Simulation summary

* Rh3Sn (P6_3/mmc), on the lattice of Ni3Sn: DFT-LDA (remark: doubtful) electronic DOS in a window of about ±0.2 eV centered on the Fermi energy 0.701 states/eV per atom
* TiRhPdGa (F-43m), on the lattice of MnRhPdGa: revTPSS electronic DOS in a window of about ±0.2 eV centered on the Fermi energy 0.843 states/eV per atom, average electron speed at the Fermi level 2.749 10⁵ m/s
* Hf4O (Pm-3m): DFT (PBEsol) electronic DOS in a window of about ±0.2 eV centered on the Fermi energy 0.705 states/eV per atom, G_VRH 85.52 GPa, Hill Young's modulus E_H 215.5 GPa, C11 239.1 GPa, C12 104.8 GPa, C44 100.6 GPa
* HfMoSi (P-62m): MS2 electronic DOS in a window of about ±0.2 eV centered on the Fermi energy 0.985 states/eV per atom
* Cu3Au-type CrPt3: BEEF-vdW electronic DOS in a window of about ±0.2 eV centered on the Fermi energy 1.359 states/eV per atom, spin polarization near the Fermi level 54.07 %, maximum local spin moment 2.889 Bohr magnetons [expt.: ordered moment = 2.88 μB (for Cr, polarized neutron diffraction)]
* TiMo4Al3 (I4/mmm), on the lattice of TiCu4Al3: r2SCAN-L electronic DOS in a window of about ±0.2 eV centered on the Fermi energy 1.024 states/eV per atom
* TiPt2Se3Te3 (P31m), -1.2% biaxial strain in the (0001) plane: rev-vdW-DF2 electronic DOS in a window of about ±0.2 eV centered on the Fermi energy 0.187 states/eV per atom, strain energy per atom 1.854 meV per atom, average of the two in-plane principal stresses (tension taken as positive) -0.994 GPa
* LaCuPb (P63mc), +1.5% biaxial strain in the (10-10) plane: vdW-DF2 electronic DOS in a window of about ±0.2 eV centered on the Fermi energy 0.249 states/eV per atom
* TiWIrCu (Pm), on the lattice of TiWNiCu: HSE06 hybrid DFT electronic DOS in a window of about ±0.2 eV centered on the Fermi energy 0.465 states/eV per atom
* Nb2CN (Cmc2_1), (110) surface, 12.4 Å film: r2SCAN meta-GGA electronic DOS in a window of about ±0.2 eV centered on the Fermi energy 0.451 states/eV per atom
* Mg3Rh2Zn4 (C2/m), (100) surface, 4.2 Å film: DFT (PBEsol) electronic DOS in a window of about ±0.2 eV centered on the Fermi energy 0.542 states/eV per atom
* CoCu4Al5 (C2/m), (100) surface, 10.0 Å film: r2SCAN+rVV10 (remark: doubtful) electronic DOS in a window of about ±0.2 eV centered on the Fermi energy 0.421 states/eV per atom